DFT results

[r²SCAN+U] ScVSbO6 [C2/c]: volume = 11.3 Å³ per atom
[HSE06 + spin-orbit coupling] Ba1 O1 Sb2 Sr3 [I4mm]: undoped conductivity over relaxation time (a, 600 K) = 9.1e-05 ×10¹⁸ per Ω m s, undoped conductivity over relaxation time (a, 900 K) = 0.0061 ×10¹⁸ per Ω m s, undoped conductivity over relaxation time (c, 600 K) = 1.1e-05 ×10¹⁸ per Ω m s, undoped conductivity over relaxation time (c, 900 K) = 0.00076 ×10¹⁸ per Ω m s
[r²SCAN+U] TlCoGaO4 [Imma]: nearest neighbours (Ga–O) = 1.88 Å, nearest neighbours (Co–O) = 2.12 Å, nearest neighbours (Tl–O) = 2.24 Å
[r²SCAN+rVV10] Al3 As1 S3 [Pmn21]: net moment = 0.00 μB per atom
[r2SCAN meta-GGA] Ir1 O6 V2 [Cmmm]: net moment = 0.12 μB per atom
[r2SCAN meta-GGA] EuCu2Sn2 [C2/m]: electrons per atom (filled shells, Eu 5d) = 1.7, band centre from the Fermi level (filled shells, Eu 5d) = -2.93 eV, electrons per atom (filled shells, Eu 4f) = 6.8, band centre from the Fermi level (filled shells, Eu 4f) = -0.32 eV, electrons per atom (filled shells, Cu 3d) = 9.7, band centre from the Fermi level (filled shells, Cu 3d) = -3.21 eV
[r2SCAN meta-GGA] Cu1 Fe5 N4 [C2/m]: calculated band gap = 0.00 eV
[r2SCAN meta-GGA] Bi1 O1 Sc2 [P4/nmm]: energy of formation = -2.00 eV per atom
[r2SCAN meta-GGA] calcium magnesium pyrophosphate (CaMgP2O7) [P-1], for T = 600 K: median free path (heat carriers) = 2.0 nm, median speed (heat carriers) = 3.1 km/s, median lifetime (heat carriers) = 0.70 ps
[r2SCAN meta-GGA] Al6 Au2 Pd1 [Immm]: elastic constant (C44) = 50.6 GPa, elastic constant (C55) = 31.1 GPa, elastic constant (C66) = 51.0 GPa
[r2SCAN meta-GGA] As1 Li1 O1 Pa1 [P4/nmm]: nearest neighbours (Pa–O) = 2.35 Å, nearest neighbours (Li–As) = 2.58 Å
[HSE06 hybrid DFT] Ca1 Co2 O4 [Pnma], substitutional La on the Ca site (remark: further charges may be stable): transition level above valence band (+1/0) = 2.33 eV, transition level below conduction band (+1/0) = 1.23 eV
[r2SCAN meta-GGA] tetratin triphosphide (Sn4P3) [R-3m], (0001) facet, Sn termination above P: outer atoms move out from slab middle (Sn) = 0.08 Å
[HSE06 hybrid DFT] Br3 Li6 N1 [Ibca], N vacancy defect, 8b site (0.25, 0.25, 0.25): transition level above valence band (+3/+1) = 1.08 eV, transition level below conduction band (+3/+1) = 2.41 eV
[r2SCAN meta-GGA] Al4PN2Sb [P-4m2]: lowest optical phonon at the zone centre (negative if imaginary) = 84.73 cm⁻¹
[PBEsol+DMFT at 600 K with a fixed double counting] Heusler Co2TiAl: magnetic ions' share of the states at the poorer edge of the gap by DMFT, taken as 0 if there is no gap or a wide band sets it = 0.00 %
[r2SCAN meta-GGA] filled skutterudite BaPt4Ge12: colour CIELAB (L*) = 73, colour CIELAB (a*) = 1, colour CIELAB (b*) = -6, colour CIELAB (C*) = 6
[r²SCAN+rVV10] silver aluminum sulfide (AgAlS2) [R-3m]: energy of formation = -0.85 eV per atom
[vdW-DF3-opt2] spinel cadmium chromite (remark: without LO-TO splitting): top optical phonon = 660 cm⁻¹ [observed: highest zone-centre phonon 647 cm⁻¹ (cubic spinel, single crystal, 290 K, Raman scattering)]
[r²SCAN0] copper aluminum ditelluride (CuAlTe2) [I-42d], (100) plane strained biaxially by -3%: calculated band gap = 2.94 eV [observed: unstrained CuAlTe2 (I-42d): band gap 2.06 eV (approximate)]
[r2SCAN meta-GGA] Cu1 F6 Os1 [R-3]: energy above hull = 9 meV/atom, cohesive energy = 4.03 eV/atom, density = 6.01 g/cm³, formation energy with spin-orbit coupling = -1.879 eV/atom
[r²SCAN+U] Co1 Ga1 O3 [R-3]: electron mass (in the ab plane) = 2.5 m_e, electron mass (along c) = 1.5 m_e
[HSE06 + spin-orbit coupling] double perovskite strontium magnesium molybdate [I4/m], p-type conduction: Seebeck coefficient at 300 K (doping 1e+18 per cm³) = 736 μV/K, Seebeck coefficient at 300 K (doping 1e+19 per cm³) = 537 μV/K, Seebeck coefficient at 300 K (doping 1e+20 per cm³) = 340 μV/K, Seebeck coefficient at 300 K (doping 1e+21 per cm³) = 148 μV/K
[r²SCAN+rVV10] Br8 Fe7 O18 Sb10 [P-1], antimony-121 Mössbauer spectra: mean isomer shift against InSb = -4.22 mm/s